Formula & Space group & Case & expt. & Method & Remark & Result \\
\hline
SbAuPdSn & P3m1 & - & - & SevenNet-l3i5 (machine-learned potential) & without LO-TO splitting & highest optical phonon frequency at Γ 150 cm⁻¹ \\
MoZr$_3$N$_4$ & P-6m2 & - & - & PET-OMAD-S (machine-learned potential) & - & lowest ω$_{opt}$(Γ) (< 0 if imaginary) 101.4 cm⁻¹ \\
CsSrBr$_3$ & Pnma & - & - & r²SCAN, of the electrons alone & - & double refraction 0.008; index of refraction (n) 1.659 \\
Hf$_2$CN & R-3m & - & - & rev-vdW-DF2 & - & V/N 12 Å3/atom \\
RbSrCO$_3$F & P-6m2 & (11-20) slab, film thickness 13.2 Å & - & HSE06 & - & calculated band-gap energy 5.1 eV \\
Cs$_2$LiTlF$_6$ & Fm-3m & - & - & PBEsol & - & V/N 17 Å3/atom \\
SiC & P-6m2 & - & SiC (R3m): volume 10.35 Å³/atom (diffraction) & PET-MAD-S 1.6 (machine-learned potential) & - & V/N 11 Å3/atom \\
AlO(OH) & P6$_3$mc & - & - & HSE06 & - & calculated band-gap energy 7.9 eV \\
Cr$_2$S$_2$ICl & Pmm2 & - & - & r²SCAN+rVV10 & - & density 4.02 g/cm³; energy above the lowest-energy combination of other phases 16 meV/atom; cohesive energy E$_c$ 3.81 eV atom⁻¹ \\
ZrHf$_3$O$_8$ & Cmmm & (100) slab, film thickness 10.3 Å & - & PBEsol & - & calculated band-gap energy 2.6 eV \\
Sb$_2$S$_3$ & R-3m & free-standing 2D crystal, 2L & - & PBE+D3 & - & cleaving energy 0.3 J/m² \\
Y$_2$PtAs & Cmcm & - & - & r²SCAN+rVV10 & - & V/N 23 Å3/atom \\
BN & Fm-3m & - & BN (F-43m): volume 5.91 Å³/atom (diffraction) & GFN1-xTB (tight binding) & - & V/N 5 Å3/atom \\
Hf$_2$NbN$_3$ & P-3m1 & - & - & r2SCAN & - & V/N 11 Å3/atom \\
LiF & Fm-3m & ε$_{biax}$ = +1% in the (111) plane & unstrained LiF (Fm-3m): volume 8.17 Å³/atom (diffraction) & WC & - & V/N 8 Å3/atom \\
BaCaCoN$_2$ & C2/m & - & - & r2SCAN & - & density 4.60 g/cm³; cohesive energy E$_c$ 4.35 eV atom⁻¹ \\
KSrBi & P6$_3$/mmc & - & - & r²SCAN+rVV10 & - & net spin moment 0.0 μB per atom \\
Na2CdGeS4 & I-4 & - & - & HSEsol & - & net spin moment 0.0 μB per atom \\
LaCoSi2 & Cmcm & element: Co & - & r2SCAN & - & average Co 2p3/2 screening shift -0.12 eV \\
HoPt4Sb & F-43m & - & - & r2SCAN & - & density 16.15 g/cm³; energy above the lowest-energy combination of other phases 197 meV/atom; total DOS at the Fermi energy 0.37 per eV per atom \\
t-HfO$_2$ & - & - & HfO2 (P21/c): volume 11.53 Å³/atom (diffraction) & PET-OMAD-S (machine-learned potential) & - & V/N 11 Å3/atom \\
Li$_2$Cu$_3$Al & R-3m & - & - & PBEsol with the coupling to phonons & - & Sommerfeld constant γ 6.59 mJ/(mol K²) \\
SrPd$_5$Sb$_3$ & Cmcm & spin-restricted & - & r2SCAN & - & density 8.55 g/cm³; cohesive energy E$_c$ 3.97 eV atom⁻¹; total DOS at the Fermi energy 0.40 per eV per atom \\
PbCuSeF & P4/nmm & - & - & r2SCAN & - & calculated band-gap energy 1.1 eV \\
fluorite-type LaH$_2$ & - & ε$_{biax}$ = +1% in the (001) plane & unstrained LaH2 (Fm-3m): resistivity 30 μΩ cm (295 K) & PBEsol & - & resistivity ρ at 300 K 17 uOhm cm \\
Sn2GeSe6 & C2/m & sheet, 2 layers & - & r²SCAN+D3(BJ) & - & cleaving energy 0.3 J/m² \\
ReSi & Pm-3m & - & ReSi (P213): formation enthalpy -52.7 kJ/mol (298 K) & PBE & - & heat of formation -0.2 eV atom⁻¹ \\
SrPb(BO$_3$)$_2$ & R-3 & start: r²SCAN & - & GW (G₀W₀@r²SCAN) & - & calculated band-gap energy 4.4 eV \\
RbTlSe & P4/nmm & - & - & r²SCAN+rVV10 & - & heat of formation -0.8 eV atom⁻¹ \\
tetragonal perovskite SrRuO$_3$ & I4/mcm & under uniaxial strain of +3% in the [110] direction, other dimensions fixed & unstrained SrRuO3 (perovskite, Pnma): ordered moment 1.4 μB (for Ru, neutron diffraction) & LDA & - & density of states within about 0.2 eV of the Fermi energy 0.710 states/eV per atom; spin polarization near E$_F$ -14.72 %; highest spin magnetic moment among all atomic sites 0.968 μB \\
LuHgSeBr & Cmcm & - & - & r²SCAN+D4, averaged at 300 K & - & ⟨m$_h$*⟩ 0.61 m_0 \\
Cr$_2$GeC MAX phase & P6$_3$/mmc & - & band gap 0 eV (Cr2AlC type, a metal, no gap) & r2SCAN & - & calculated band-gap energy 0.0 eV \\